Simulation summary

PBEsol gives Mg₃RhAg₂ [P4/mmm, tetragonal] a lowest optical phonon at the zone centre (negative if imaginary) of 80.62 cm⁻¹, a mean linear thermal expansion coefficient at 300 K of 17.11 10⁻⁶/K, a mean Grüneisen parameter at 300 K of 1.853, a heat capacity at constant pressure at 300 K of 144.90 J/(mol K) and an entropy at 298.15 K of 205.86 J/(mol K).

r2SCAN gives NiAl with 5 of 10 Al atoms replaced by In (remark: it fails the test of stability) a volume change on forming from the elements of -15.0 %, a heat of formation of -0.382 eV/atom and an energy above competing phases of 0.066 eV/atom.

r2SCAN predicts that Ba₂AuSi [Cmcm, orthorhombic] has an energy above hull of 64 meV/atom, a cohesive energy of 3.64 eV/atom, a states at Fermi level of 0.60 per eV per atom, an unenhanced Sommerfeld coefficient of 5.64 mJ/(mol K²), a density of 5.93 g/cm³ and a formation energy with spin-orbit coupling of -0.589 eV/atom.

PBEsol+DMFT gives Ti₂Al₃ [P4/m, tetragonal] an electronic heat capacity coefficient γ of 9.645 mJ/(mol K²).

PBEsol predicts that Sc₄Ni₃PtSb₄ [P4̄3m, cubic] has a mean linear thermal expansion coefficient at 300 K of 9.489 10⁻⁶/K, a mean Grüneisen parameter at 300 K of 1.639, a heat capacity at constant pressure at 300 K of 284.0 J/(mol K) and an entropy at 298.15 K of 374.6 J/(mol K).

r2SCAN gives ScCr₂C₂ [Fddd, orthorhombic] an energy above hull of 73 meV/atom, a cohesive energy of 5.48 eV/atom, a states at Fermi level of 0.40 per eV per atom, an unenhanced Sommerfeld coefficient of 4.75 mJ/(mol K²) and a density of 5.16 g/cm³.

PBEsol predicts that Ti2TaBi [P4/mmm] has an entropy at 298.15 K of 138.08 J/(mol K).

r2SCAN+rVV10 predicts that BaMgSb₂ [P4/nmm, tetragonal] has a cohesive energy of 3.34 eV/atom, a states at Fermi level of 0.13 per eV per atom, an unenhanced Sommerfeld coefficient of 1.24 mJ/(mol K²), a density of 5.25 g/cm³ and a formation energy with spin-orbit coupling of -0.935 eV/atom.

PBEsol+DMFT predicts that Co₄In₃Ge [Pmmm, orthorhombic] has an electronic heat capacity coefficient γ of 51.392 mJ/(mol K²).

first-order quasi-harmonic phonons in HSE06 (with r2SCAN's k-mesh correction) gives Mg2GeO4 [Fd-3m] a mean linear thermal expansion at 300 K by HSE06 of 6.9 10⁻⁶/K, a mean linear thermal expansion from 300 to 1000 K by HSE06 of 8.9 10⁻⁶/K, a mean Grüneisen parameter at 300 K by HSE06 of 1.21, a thermal pressure coefficient at 300 K by HSE06 of 3.53 MPa/K, a Reuss bulk modulus at 300 K by HSE06 of 169.0 GPa and a heat capacity at constant pressure at 300 K by HSE06 of 124.6 J/(mol K). In the lab, it shows a bulk modulus of 179 GPa (spinel, single crystal, 298 K, adiabatic).

r2SCAN gives La₂Pd₂O₇ [Fd3̄m, cubic] a vibrational entropy (50 K) of 15 J/(mol K), a vibrational entropy (100 K) of 56 J/(mol K), a vibrational entropy (200 K) of 145 J/(mol K), a vibrational entropy (298 K) of 223 J/(mol K), a vibrational entropy (600 K) of 392 J/(mol K) and a vibrational entropy (1000 K) of 526 J/(mol K).

r2SCAN, harmonic, at constant volume predicts that PbBi₂MgO₈ [P1̄, triclinic] has a harmonic heat capacity at 298 K by r2SCAN of 236 J/(mol K).

r2SCAN gives ScPd₂Zn₂ [R3̄m, rhombohedral] an energy above hull of 49 meV/atom, a cohesive energy of 3.67 eV/atom, a states at Fermi level of 0.38 per eV per atom, an unenhanced Sommerfeld coefficient of 4.45 mJ/(mol K²) and a density of 8.31 g/cm³.

r2SCAN predicts that BaPd₂As₂ [I4/mmm, tetragonal] has an isochoric heat capacity (50 K) of 54.5 J/(mol K), an isochoric heat capacity (100 K) of 96.5 J/(mol K), an isochoric heat capacity (200 K) of 116.5 J/(mol K), an isochoric heat capacity (298 K) of 121.0 J/(mol K), an isochoric heat capacity (600 K) of 123.5 J/(mol K) and an isochoric heat capacity (1000 K) of 124.5 J/(mol K). When BaPd2As2 (P4/mmm) is measured, the heat capacity is 124 J/(mol K) (300 K, relaxation calorimetry).

PBEsol+DMFT predicts that TaMn₄Mo₅ [P4/mmm, tetragonal] (remark: doubtful: the result may owe much to the strain of another method's geometry) has an electronic heat capacity coefficient γ of 107.6 mJ/(mol K²).

r2SCAN gives Ba₂Pd₃InSn₄ [P4̄m2, tetragonal] an energy above hull of 24 meV/atom, a cohesive energy of 3.87 eV/atom, a states at Fermi level of 0.42 per eV per atom, an unenhanced Sommerfeld coefficient of 10.0 mJ/(mol K²), a density of 7.69 g/cm³ and a formation energy with spin-orbit coupling of -0.691 eV/atom.